The (100) face of tetragonal LiYS2 (I4_1/amd) (10.8 Å film) was studied in HISS, where its calculated smallest direct gap equals 3.548 eV.
Within HSE06+D3(BJ), triclinic C8H7ClO2Ru (P-1) (+2% biaxial strain in the (001) plane) is found to have a calculated smallest direct gap of 4.015 eV.
Within HSE06, rhombohedral ordered Mg0.5Zn0.5S (R3m) (-3% biaxial strain in the (0001) plane) is found to have a calculated smallest direct gap of 3.740 eV.
In the lab, unstrained CdTeMoO6 (tetragonal, P-421m) shows a band gap of 3.59 eV. Within PBE0, tetragonal CdTeMoO6 (P-42_1m) (+1% uniaxial strain along [110]) is found to have a calculated smallest direct gap of 5.172 eV.
trigonal Al2GaB3N6 (P31m) was studied in HSE06@PBE, where its calculated smallest direct gap equals 5.527 eV.
In the lab, InSe (P-6m2) at ambient pressure shows a band gap of 1.31 eV (4 K, near-band-edge photoluminescence peak). epsilon-indium monoselenide (at 2 GPa) was studied in MS0, where its calculated smallest direct gap equals 0.794 eV.
The (001) face of orthorhombic strontium nickelate (Pnma) (5.3 Å film) was studied in HISS, where its calculated smallest direct gap equals 1.881 eV.
Within r2SCAN, the (001) face of monoclinic La3NPSb (P2_1/m) (9.2 Å film) is found to have a calculated smallest direct gap of 0.353 eV.
trigonal ordered AlP0.5As0.5 (P3m1) (+1.2% biaxial strain in the (0001) plane) was studied in HSE06, where its calculated smallest direct gap equals 2.542 eV, its energy relative to the unstrained cell equals 3.534 meV/atom and its mean in-plane stress, positive in tension equals 2.180 GPa.
ScInS2 (R3m) was studied in LDA, where its calculated smallest direct gap equals 1.415 eV.
Within PBEsol, tetragonal NaO4Cl (P4_2/nmc) is found to have a calculated smallest direct gap of 5.081 eV.
C6H5ClN2O2 (Pc) (at 0.5 GPa) was studied in revPBE0, where its calculated smallest direct gap equals 3.178 eV.
Within rVV10, monoclinic C2H6Zn (P2_1/c) (on the lattice of C2H6Cd) is found to have a calculated smallest direct gap of 4.088 eV.
cubic ordered Hg0.25Zn0.75S (P-43m) was studied in PBEsol, where its calculated smallest direct gap equals 1.228 eV.
Within mBEEF, TiSnPtTe6 (Cm) (remark: doubtful: the gap is so narrow that the bands may be crossed or inverted) is found to have a calculated smallest direct gap of 0.400 eV.
InAlSb2 (P-4m2) was studied in HSE06, where its calculated smallest direct gap equals 1.166 eV.
orthorhombic Tl2PdF3Br (Amm2) (+2.25% shear strain between [001] and [100]) was studied in r2SCAN, where its calculated smallest direct gap equals 1.455 eV.
Within HSE06, tetragonal ordered In0.8Al0.2As (I-4m2) (on the lattice of In4AlP5) is found to have a calculated smallest direct gap of 1.400 eV.
monoclinic tritin tetroxide (P2_1/c) (+2% uniaxial strain along [001]) was studied in rVV10, where its calculated smallest direct gap equals 2.345 eV.
Within r2SCAN+rVV10, C12H12N2Te2 (P-1) (+3% uniaxial strain along [001], other dimensions held) is found to have a calculated smallest direct gap of 1.563 eV.
tetragonal MgCd2Hg2Te5 (I-4m2) (+2% uniaxial strain along [001], other dimensions held) was studied in r2SCAN, where its calculated smallest direct gap equals 0.548 eV.
Within r2SCAN, K2SnH5F (I4mm) is found to have a calculated smallest direct gap of 2.409 eV.
Within HSE06, rhombohedral InGa5B2P8 (R3m) is found to have a calculated smallest direct gap of 0.780 eV and a hole mass (harmonic mean over directions) of 0.359 m_e.
tetragonal Mg2KInS4 (I-42m) was studied in HSE06, where its calculated smallest direct gap equals 3.402 eV.
Within HSE06, trigonal InGaAlN3 (P3m1) (+2% uniaxial strain along [0001], other dimensions held) is found to have a calculated smallest direct gap of 1.765 eV.
Within HSE06, a thin (100)-oriented layer of Ba2SrS3 (about 11 Å thick ({110} on the underlying cubic axes)) is found to have a calculated smallest direct gap of 2.676 eV.
Sr3Bi2Se4Te2 (R-3m) (on the lattice of Sr3Bi2S4Te2) was studied in HSE06+D3(BJ), where its calculated smallest direct gap equals 1.062 eV, its shear modulus (Hill average) equals 35.03 GPa, its Young's modulus (Hill average) equals 89.58 GPa, its elastic constant C11 equals 112.6 GPa, its elastic constant C12 equals 33.80 GPa and its elastic constant C13 equals 54.46 GPa.
tetragonal LiAgAlInS4 (I-4) (+1.5% shear strain between [001] and [100]) was studied in GW (G0W0 from HSE06), where its calculated smallest direct gap equals 3.641 eV.
rhombohedral Bi6TeO12 (R-3) was studied in DD-RSH-CAM, where its calculated smallest direct gap equals 4.216 eV.
Rb2K2ZnP2 (R-3m) (+1.2% uniaxial strain along [1-100]) was studied in HSE06, where its calculated smallest direct gap equals 1.618 eV, its energy relative to the unstrained cell equals 0.363 meV/atom and its uniaxial stress, positive in tension equals 0.278 GPa.
Within SCAN, KLiTlSb (R3m) is found to have a calculated smallest direct gap of 1.049 eV.
Within PBEsol, trigonal Cd5ZnS3Se3 (P3m1) (-2.25% biaxial strain in the (10-10) plane, other dimensions held) is found to have a calculated smallest direct gap of 0.683 eV.